Computed values

K2SnS6O21 (space group P-3), O vacancy, site 6g at 0.18 0.75 0.47 by DD-RSH-CAM (remark: further charges may be stable) => donor level (+1/0) above E<sub>v</sub> 3.07 eV, donor level (+1/0) below E<sub>c</sub> 6.28 eV
lithium cadmium aluminum selenide LiCd<sub>2</sub>AlSe<sub>4</sub> (space group I-4), at 2 gigapascals by r2SCAN => wavenumber of the lowest-lying optical phonon at the Brillouin zone centre (negative if imaginary) 48.42 cm-1, orientationally averaged electronic relative permittivity ε<sub>r</sub>,∞ 5.445, long-wavelength refractive index n<sub>∞</sub> averaged over polarisation directions 2.333, refractive index difference n<sub>e</sub> − n<sub>o</sub> -0.036
plumboselite (Pb3O2(SeO3)) (space group Cmc21) by r2SCAN+rVV10 and r2SCAN => hole Fröhlich coupling constant 4.26, polaron binding energy for holes 167 meV, mean longitudinal optical phonon energy 37 meV
calcium lanthanum titanium oxide CaLaTi<sub>2</sub>O<sub>6</sub> (space group Pc) by r2SCAN+U => absolute value of the nuclear quadrupole coupling constant of lanthanum 51.0 MHz, highest ν<sub>NQR</sub>(La) 10.6 MHz
tantalum rhodium boride TaRh<sub>2</sub>B<sub>4</sub> (space group Immm), -0.75% [001] uniaxial strain by r2SCAN => electronic DOS in a window of about ±0.2 eV centered on the Fermi energy 0.208 states/eV per atom, energy relative to the unstrained structure 0.776 meV per atom, uniaxial stress σ (positive in tension) -3.543 GPa
Hf<sub>2</sub>ON<sub>2</sub> (space group C2/m) by r2SCAN => conduction-band density-of-states effective mass 2.4 m0, N<sub>C</sub> (300 K) 9.1e+19 cm⁻³, energy distance from the lowest conduction band to the next 0.60 eV, effective hole mass 1.1 m0, hole density-of-states effective mass 1.8 m0, valence band effective density of states N<sub>v</sub> at 300 K 5.9e+19 cm⁻³
copper zinc indium selenide CuZn<sub>2</sub>InSe<sub>4</sub> (space group I-42m) by r2SCAN => maximum TSM electromechanical coupling k² 0.1 %, thin-film piezo coefficient e31f (max.) 0.09 C/m2, maximum energy harvesting figure of merit 0.1 GPa
CH on BiOI by r2SCAN+rVV10 with HSE06 band edges (remark: unreliable, as it has next to no gap) => electron barrier from BiOI into CH 3.40 eV
trigonal Se, +1.5% [11-20]/[0001] shear strain by HSE06+D3 => photon energy at which the absorption coefficient reaches 10 μm⁻¹ 2.597 eV, reflectance R at λ = 589 nm 24.30 %, refractive index at 589 nm 2.945, extinction coefficient k at 589 nm 0.000, refractive index at 193 nm 1.894, extinction coefficient k at 193 nm 0.965; vs expt.: unstrained Se (trigonal, P3121): refractive index = 3 (middle principal value)
NiSb<sub>2</sub>O<sub>6</sub> (space group Cmmm) by PBEsol => electronic DOS in a window of about ±0.4 eV centered on the Fermi energy 0.207 states/eV per atom, near-E<sub>F</sub> spin polarization -38.42 %, largest single-site spin moment (m<sub>max</sub>) 1.588 μ_B; vs expt.: NiSb2O6 (P42/mnm): ordered moment = 1.6 μB (for Ni, 1.5 K, neutron powder diffraction)
GeC (space group R3m) by GFN1-xTB (tight binding) => effective mass of electrons 0.36 m0
zirconium telluride ZrTe<sub>4</sub> (space group P4/mcc) by r2SCAN+rVV10 => mean imaginary dielectric constant ε₂ due to interband transitions at wavelengths of 800 to 2500 nm 11
magnesium gallium tin nitride MgGa<sub>2</sub>SnN<sub>4</sub> (space group I-42m) by r2SCAN => Mg root mean square displacement (1D RMSD) at 0 K 0.048 Å, Ga root mean square displacement (1D RMSD) at 0 K 0.036 Å, Sn root mean square displacement (1D RMSD) at 0 K 0.031 Å, N root mean square displacement (1D RMSD) at 0 K 0.050 Å
β-SiC, +2.25% [110]/[001] shear strain by PBEsol => wavenumber of the lowest-lying optical phonon at the Brillouin zone centre (negative if imaginary) 773.8 cm-1, orientationally averaged electronic relative permittivity ε<sub>r</sub>,∞ 7.077, long-wavelength refractive index n<sub>∞</sub> averaged over polarisation directions 2.660; vs expt.: unstrained SiC (3C, F-43m): electronic permittivity = 6.52 (300 K); unstrained SiC (cubic, F-43m): refractive index = 2.65 (at 589 nm)
Ti-Rh-Al compound TiRh<sub>4</sub>Al (space group P4/mmm) by r2SCAN => cell volume per atom 14 Å³ per atom
yttrium iridium silicide YIr<sub>5</sub>Si<sub>2</sub> (space group Immm) by r2SCAN => average Bader charge of Y 1.87 e, average Bader charge of Ir -1.01 e, average Bader charge of Si 1.59 e
Ba-Ca-Bi compound Ba<sub>2</sub>CaBi<sub>2</sub> (space group Cmc2<sub>1</sub>), Co-for-Ca substitution by r2SCAN+rVV10 with HSE06 band edges => donor level (+1/0) above E<sub>v</sub> 0.07 eV, donor level (+1/0) below E<sub>c</sub> 1.29 eV, acceptor level (0/−1) above E<sub>v</sub> 0.81 eV, acceptor level (0/−1) below E<sub>c</sub> 0.55 eV
Ba<sub>2</sub>MgSbO<sub>6</sub> (space group R-3m) by r2SCAN => nearest-neighbour Sb–O distance 1.95 Å, nearest-neighbour Mg–O distance 2.05 Å, nearest-neighbour Ba–O distance 2.86 Å
Ag<sub>3</sub>(PF<sub>6</sub>)F<sub>2</sub> (space group C222) by r2SCAN => index of refraction for a-polarized light 1.583, refractive index n<sub>b</sub> (E ∥ b) 1.574, n<sub>c</sub> 1.594
lanthanum manganese bismuth oxide LaMnBiO<sub>6</sub> (space group P312) by MS0 (remark: not the ground state; doubtful) => harmonic mean of the directional hole effective masses 3.435 m0
Ba<sub>2</sub>GaGeAs (space group Pmmn) by r2SCAN+rVV10 => orbital-resolved DOS at E<sub>F</sub> for Ba 5d (eV⁻¹ per Ba atom) 0.046, orbital-resolved DOS at E<sub>F</sub> for Ga 4s (eV⁻¹ per Ga atom) 0.00, orbital-resolved DOS at E<sub>F</sub> for Ga 4p (eV⁻¹ per Ga atom) 0.064, orbital-resolved DOS at E<sub>F</sub> for Ge 4s (eV⁻¹ per Ge atom) 0.001, orbital-resolved DOS at E<sub>F</sub> for Ge 4p (eV⁻¹ per Ge atom) 0.048, orbital-resolved DOS at E<sub>F</sub> for As 4s (eV⁻¹ per As atom) 0.00
KMoP<sub>2</sub>O<sub>7</sub> (space group P2<sub>1</sub>/c) by HSE06 => ion-clamped dielectric constant 2.70, refractive index 1.64, birefringence 0.037, reflectance R (hν < E<sub>g</sub>) 0.059, α<sub>el</sub> 13.4 Å³ per formula unit
Mo-Mn compound MoMn<sub>2</sub> (space group Fd-3m) by r2SCAN => absolute value of the nuclear quadrupole coupling constant of manganese 7.06 MHz, highest ν<sub>NQR</sub>(Mn) 2.00 MHz
Co-Ga compound Co<sub>2</sub>Ga<sub>3</sub> (space group P-3m1), -1% [0001] uniaxial strain by MS0 => electronic DOS in a window of about ±0.2 eV centered on the Fermi energy 0.818 states/eV per atom